Calculated properties

Compound  Symmetry  Case  Method  Remark  Result  measured
SrCaNF  R3m  -  r²SCAN  -  ion-clamped dielectric constant 4.27; ionic dielectric constant 12.3; index of refraction 2.07; linear birefringence 0.270; normal-incidence reflectivity from ε_∞ 0.121; electronic polarizability α_e 8.51 Å³ per formula unit  -
CaScHf2N4  Imma  neutral Hf vacancy (site 2 of 2), 32-atom cell  r²SCAN  -  average displacement of first-nearest-neighbor atoms away from the defect site 0.109 Å; maximum displacement of a host atom from its unrelaxed position 0.154 Å  -
SnSr2O2S2  C2/m  at T = 300 K  r²SCAN  -  frequency ω at which the normalized cumulative κ_L reaches 50% 51 cm⁻¹; frequency ω at which the normalized cumulative κ_L reaches 90% 177 cm⁻¹  -
LaSr2SbO6  R-3  -  r²SCAN  -  static dielectric constant 19.6  LaSr2SbO6 (cubic): static permittivity = 13.6 (at 1 MHz)
CoCs3I5  Pnma  -  r2SCAN+U+rVV10  -  Co spin moment magnitude (with SOC) 2.58 Bohr magnetons  -
Rh3MnMg2  Cmmm  -  r²SCAN  -  total magnetic moment per atom 0.00 μ_B/atom  -
RbKCs2SeS  I212121  -  r²SCAN  -  highest Γ-point phonon frequency of the simulation cell 156.4 cm⁻¹; ΔE_mix vs. P-4m2 Cs2KRbS2 and P-4m2 Cs2KRbSe2 1.950 meV/atom  -
willemite (Zn2SiO4)  -  at T = 600 K  r²SCAN  -  frequency at which the normalised accumulated lattice thermal conductivity for 100 nm crystallites reaches 50% 57 cm⁻¹; frequency at which the normalised accumulated lattice thermal conductivity for 100 nm crystallites reaches 90% 136 cm⁻¹  -
AlAuPd2  P4/mmm  -  HSE  -  calculated VBM–CBM gap 0.00 eV  -
Pt2Ta  Cmcm  -  r²SCAN  -  single-crystal elastic constant C11 474 GPa; single-crystal elastic constant C12 191 GPa; single-crystal elastic constant C13 165 GPa; single-crystal elastic constant C22 455 GPa; single-crystal elastic constant C23 165 GPa; single-crystal elastic constant C33 418 GPa  -
Ag9La2Ca3  C222  -  r²SCAN  -  density of states at the Fermi level 0.54 per eV per atom  -
a-Al2O3 with a LaMg metal gate  -  -  r2SCAN with HSE06 band edges  a learned potential made the glass; doubtful  p-type SBH 5.03 eV  -
Hf2NbTl  Cmcm  -  r²SCAN  -  DOS within ~0.2 eV of E_F 0.841 states/eV per atom; polycrystalline shear modulus in the Voigt-Reuss-Hill approximation 46.93 GPa; E_Hill 124.7 GPa; Voigt-Reuss-Hill Poisson ratio ν_VRH 0.329; polycrystalline longitudinal elastic wave velocity v_l 3.755 km/s; polycrystalline shear wave velocity 1.896 km/s  -
AmPuAl2O6  Cm  -  r²SCAN  One compound that might be among its lowest competing phases, Pu9AmO20 (structure by analogy, space group P-1, with 30 atoms in its primitive cell), went uncalculated, so the energy above the hull may be too low  formation energy relative to the convex hull 6 meV/atom  -
BiNaPo2  R-3m  -  r2SCAN+rVV10  -  basal-plane hole effective mass 0.47 m0; effective hole mass along the crystallographic c axis 1.1 m0  -
Tm2O3  Ia-3  (201) surface, ending in O (out of TmO2) over Tm, TmO (out of TmO2) and 2 O, from the bulk band edges  r²SCAN  4f levels left out  VBM depth below vacuum 5.33 eV  -
MnC6N2H4Br2  P21  -  r2SCAN+rVV10  -  effective mass of conduction electrons along a direction inclined 11° to the reciprocal lattice vector a* 3.1 m0; electron effective mass along a direction 11° from [001] 5.0 m0; electron effective mass along [010] 26 m0  -
TiWN  P2/m  -  GGA-PBEsol  -  heat of formation -0.82 eV/atom  -
TiLu2MgO6  R-3  -  DFT-LDA  doubtful: it includes the strain energy of another functional's geometry  heat of formation -3.59 eV/atom  -
GaAs  -  tin diffusing interstitially, charge state +2  RPA+ on r2SCAN's orbitals  -  energy barrier for migration in three dimensions 1.18 eV  -
CeRuSi3  I4mm  -  r²SCAN  -  calculated VBM–CBM gap 0.00 eV  band gap = 0 eV (a metal, no gap)
InRhTiMg  F-43m  -  LAK  doubtful  orientationally averaged effective hole mass (harmonic average) 0.885 m0  -
Ti4MoRh3  I4/mmm  -  r²SCAN  -  ρλ along the worst axis 22.0 ×10⁻¹⁶ Ω m²  -
Zn3Au2Sr2Si3  C2  -  optPBE-vdW  -  heat of formation -0.35 eV/atom  -